Measured properties

- In2Bi (hexagonal, P63/mmc, Z = 2, single crystal, 150 K, single-crystal X-ray diffraction): unit cell volume (measured) 170 Å³
- Ba3NaIr2O9 (P63/mmc, Z = 2, diffraction): unit cell volume (measured) 435 Å³
- TiO (fcc, Fm-3m, Z = 4, 1773 K): unit cell volume (measured) 77 Å³
- Pu2O2S (La2O3 type, P-3m1, Z = 1): unit cell volume (measured) 90 Å³
- CuAl2O4 (spinel, Fd-3m, 56 atoms per cell): unit cell volume (measured) 524 Å³
- C10H14Cl2MnN2O2 (P-1, Z = 1, 150 K, diffraction): unit cell volume (measured) 322 Å³
- Cs2KEuCl6 (Fm-3m, Z = 4, powder X-ray diffraction): unit cell volume (measured) 1390 Å³
- C8H7NS (P21, 34 atoms per cell, 150 K, diffraction): unit cell volume (measured) 378 Å³
- Sc6Co16Si7 (Mg6Cu16Si7 type, Fm-3m, Z = 4): unit cell volume (measured) 1500 Å³
- PaO2 (CaF2 structure, Fm-3m, 12 atoms per cell): unit cell volume (measured) 167 Å³
- C4H10O2NCl (P21/c, 72 atoms per cell, 123 K, diffraction): unit cell volume (measured) 653 Å³
- AmBrO (P4/nmm, 6 atoms per cell, diffraction): unit cell volume (measured) 121 Å³
- VCu3Se4 (P-43m, 8 atoms per cell, 295 K, combined Rietveld refinement of X-ray and neutron powder diffraction): unit cell volume (measured) 173 Å³
- CePdIn (P-62m, 9 atoms per cell): unit cell volume (measured) 209 Å³
- FeSi2 (tetragonal, P4/mmm, Z = 1): unit cell volume (measured) 37 Å³
- K4NiN6O12 (R-3, hexagonal axes, 69 atoms per cell, diffraction): unit cell volume (measured) 1130 Å³
- CdTm2S4 (spinel, Fd-3m, 56 atoms per cell): unit cell volume (measured) 1370 Å³
- Cr (P63/mmc, 2 atoms per cell, diffraction): unit cell volume (measured) 28 Å³
- CuMn2O4 (spinel, Fd-3m, Z = 8): unit cell volume (measured) 580 Å³
- Cs2Sn3HgSe8 (P212121, 56 atoms per cell, 293 K, diffraction): unit cell volume (measured) 1860 Å³
- Pd (fcc, Fm-3m, 4 atoms per cell): unit cell volume (measured) 60 Å³
- AlCo (CsCl type, Pm-3m, 2 atoms per cell): unit cell volume (measured) 23 Å³
- NbH5C3NCl5 (Pna21, 60 atoms per cell, 293 K, diffraction): unit cell volume (measured) 1090 Å³
- MnPSe3 (R-3, hexagonal axes, Z = 6, 100 K): unit cell volume (measured) 709 Å³